DFT results

Q: What does r²SCAN with HSE06 band edges give for O vacancy in Ti3SnO8 (Immm) (site 4i at 0 0 0.31) (remark: further charges may be stable; By its imaginary polar vibration the perfect crystal would distort at 0 K, and these numbers are for the undistorted form)?
A: The zero phonon line (hole capture at charge +1) is 3.07 eV, the relaxation energy (hole capture at charge +1) is 0.52 eV, the mean phonon energy (hole capture at charge +1) is 87 meV, the lower bound on the Huang Rhys factor (hole capture at charge +1) is 6.0, the classical barrier to nonradiative capture (hole capture at charge +1) is 3.11 eV and the emission peak if radiative (hole capture at charge +1) is 2.55 eV.

Task: estimate the r²SCAN+rVV10 result for the rubidium lanthanum plutonium selenide Rb$_4$La$_3$PuSe$_8$ (R$\bar{3}$m, no. 166).
Answer: field gradient Vzz (La) 4.66 ×10²¹ V/m², field gradient's asymmetry (La) 0.19, quadrupole coupling size (La) 23.2 MHz and highest NQR line (La) 4.96 MHz

Task: estimate the DFT (r2SCAN) result for La2Ag4Zn3Ga (P-4m2).
Answer: quadrupole coupling size (Ga) 18.1 MHz and highest NQR line (Ga) 9.03 MHz

Q: What does DFT (r2SCAN) give for BaFeZnGa₂ (P4/mmm, tetragonal)?
A: The nearest neighbours (Fe–Ga) is 2.36 Å, the nearest neighbours (Fe–Zn) is 2.44 Å and the nearest neighbours (Ba–Zn) is 3.33 Å.

Q: What does r²SCAN+D3(BJ)-ATM give for a neutral vacant In site (site 1 of 3) in ordered In$_{0.375}$Ga$_{0.625}$N (Pm, no. 6) (32-atom supercell)?
A: The net spin moment of the cell is 3 μB and the largest spin moment on one atom is 0.684 μB.

Q: What does r²SCAN+SOC give for Mg3BN3 (P4/mmm) (remark: The undoped crystal's own electrons and holes change the coefficient by 10 μV/K or more up to 10¹⁸ per cm³ at 600 K and up to 10¹⁹ at 900 K, and the second set's often at heavier doping and lower temperature too. Those values, of which some even have their sign reversed, hang on the gap, and on giving electrons and holes the same relaxation time. r2SCAN usually makes a gap too narrow. HSE06 gives these bands a gap of 1.26 eV)?
A: The undoped Seebeck coefficient (a, 600 K) is -128 μV/K, the undoped Seebeck coefficient (a, 900 K) is -58 μV/K, the undoped Seebeck coefficient (c, 600 K) is -571 μV/K and the undoped Seebeck coefficient (c, 900 K) is -389 μV/K.

Task: estimate the DFT (PBEsol) result for Ge2AlTaO6 (Pmm2).
Answer: lowest optical phonon at the zone centre (negative if imaginary) -228.6 cm⁻¹, mean electronic relative permittivity 6.079 and long-wavelength refractive index (mean over directions) 2.466

Q: What does r²SCAN+rVV10 give for Ba$_2$OBr$_2$ (Ibam, no. 72)?
A: The hole mass (along a) is 1.9 m_e, the hole mass (along c) is 3.5 m_e and the hole mass (along b) is 26 m_e.

In the lab, RuSb2 (Pnnm) shows a Debye temperature of 359 K (single crystal, calorimetric, specific heat).
Task: estimate the DFT (r2SCAN) result for marcasite-type RuSb$_2$ (Pnnm, no. 58).
Answer: mean phonon frequency 163 cm-1, Debye temperature of the mean phonon frequency 313 K, widest phonon gap 0 cm-1, zero point energy 30.3 meV/atom and isochoric specific heat at 298 K 0.205 J/(g K)

Q: What does HISS+SOC give for In6P3SbAs2 (C2/m)?
A: The calculated band gap is 0.00 eV.

Task: estimate the r²SCAN+U and HSE06 result for CaCrB$_3$O$_7$ (Cmme, no. 67).
Answer: strongest infrared line 1208 cm-1, strongest infrared line's intensity 2915 km/mol, total infrared intensity 11457 km/mol and highest polar longitudinal frequency 1386 cm-1

Task: estimate the DFT (r2SCAN) result for Ca3GaN3 (Cmce).
Answer: energy above hull 61 meV/atom, cohesive energy 4.25 eV/atom and density 3.78 g/cm³

Task: estimate the DFT (r2SCAN) result for the rubidium mercury beryllium fluoride RbHgBeF$_6$ (C2, no. 5).
Answer: electron density of states mass 14 m_e, effective density of conduction states at 300 K 1.3e+21 per cm³, distance to the next conduction band of its spin 4.25 eV, hole mass 24 m_e, hole density of states mass 12 m_e and effective density of valence states at 300 K 9.8e+20 per cm³

Task: estimate the hybrid DFT (HSE06) result for Mg$_2$Zn$_4$Se$_5$Te (Cm, no. 8) (ε$_{biax}$ = -1% in the (100) plane).
Answer: lattice constant a 21.62 Å, lattice constant b 4.103 Å, lattice constant c 7.095 Å, density 4.645 g/cm³, mean distance to the nearest neighbour 2.496 Å and shortest distance from Mg to its first shell of neighbours 2.533 Å

Q: What does r²SCAN+SOC give for hole transport in barium strontium niobium oxide BaSrNb$_4$O$_{12}$ (P4/mmm, no. 123)?
A: The Seebeck coefficient at 600 K (doping 1e+18 per cm³) is 822 μV/K, the Seebeck coefficient at 600 K (doping 1e+19 per cm³) is 623 μV/K, the Seebeck coefficient at 600 K (doping 1e+20 per cm³) is 425 μV/K and the Seebeck coefficient at 600 K (doping 1e+21 per cm³) is 226 μV/K.

Q: What does hybrid DFT (HSE06) give for RbNaSc2Cl8 (R-3)?
A: The calculated least direct gap is 6.11 eV and the calculated band gap with spin-orbit coupling is 6.09 eV.

Task: estimate the DFT (PBEsol) result for Zn2HgSeTe2 (Cm) (remark: doubtful: the gap is so narrow that the bands may be inverted).
Answer: mean electron effective mass 0.03 m_e

Task: estimate the r²SCAN+rVV10 result for C$_{15}$H$_{11}$F$_2$NO (P$\bar{1}$, no. 2).
Answer: mean electron effective mass 6.60 m_e

Task: estimate the DFT (r2SCAN) result for intermetallic LaY$_2$Ni$_4$Zn$_2$ (C2/m, no. 12).
Answer: bulk modulus 94 GPa

Task: estimate the DFT (r2SCAN) result for Sr2CuZnGa2 (Ibam).
Answer: interband ε2 (0.5 eV) 39, interband ε2 (0.75 eV) 19, interband ε2 (1 eV) 18, interband ε2 (1.25 eV) 15, interband ε2 (1.5 eV) 14 and interband ε2 (2 eV) 21

Task: estimate the DFT (r2SCAN) result for Gd3GaO (Pm-3m).
Answer: bulk modulus 86 GPa

Q: What does the study of adsorption in HSE06 (starting from r²SCAN+rVV10's structures) give for the (0001) surface of Tl2SnAs2O6 (P-3m1)?
A: The adsorption energy of CO by HSE06 is 0.01 eV.

Q: What does DFT (r2SCAN) give for the calcium aluminum germanide Ca$_2$AlGe$_2$ (P4/mbm, no. 127)?
A: The quadrupole coupling size (Al) is 2.39 MHz, the highest NQR line (Al) is 0.717 MHz, the field gradient Vzz (Ge) is -13.3 ×10²¹ V/m², the field gradient's asymmetry (Ge) is 0.16, the quadrupole coupling size (Ge) is 62.8 MHz and the highest NQR line (Ge) is 10.4 MHz.

Q: What does DFT (PBEsol) give for the (001) surface of RuSeTe (P2$_1$/c, no. 14) (12.3 Å thick layer) (remark: doubtful: this method may have relaxed the cell to another structure than the given one)?
A: The surface energy is 0.86 J/m2.

Q: What does r²SCAN+rVV10 give for the aluminum tantalum nitride AlTa$_3$N$_6$ (R$\bar{3}$, no. 148)?
A: The net magnetic moment is 0.00 μB/atom.

Q: What does G0W0 from r²SCAN give for the lithium nitride Li$_3$N (P6/mmm, no. 191) (single point on the r2SCAN geometry)?
A: The calculated least direct gap is 2.51 eV.

Task: estimate the DFT (r2SCAN) result for intermetallic ScMg$_4$Zn$_5$ (P4/mmm, no. 123).
Answer: width of hyperbolic range 0.00 eV and mean interband ε2 from 800 to 2500 nm 68

Q: What does DFT (r2SCAN) give for ordered ScSe$_{0.5}$S$_{0.5}$ (R3m, no. 160)?
A: The volume is 19.0 Å³/atom.

Task: estimate the DFT (r2SCAN) result for Sm3GaO6 (Cmc21).
Answer: elastic constant (C44) 56.8 GPa, elastic constant (C55) 48.7 GPa and elastic constant (C66) 47.9 GPa

Task: estimate the HSE06+SOC result for ZnGa4As4S (R3m).
Answer: undoped Seebeck coefficient (a, 900 K) -457 μV/K and undoped Seebeck coefficient (c, 900 K) -835 μV/K

Task: estimate the r²SCAN+rVV10 result for 1L MoSSe (S side down) contacted by RuO$_2$(110).
Answer: unrelaxed work of separation 0.414 J/m², spacing 2.34 Å, work function of the contact 5.46 eV and change of vacuum level on adding the sheet -0.758 eV

Task: estimate the DFT (r2SCAN) result for the francium sodium manganese hydride Fr$_2$NaMnH$_6$ (P$\bar{3}$m1, no. 164).
Answer: mean Bader charge (Fr) 0.80 e, mean Bader charge (Na) 0.82 e, mean Bader charge (Mn) 0.95 e and mean Bader charge (H) -0.56 e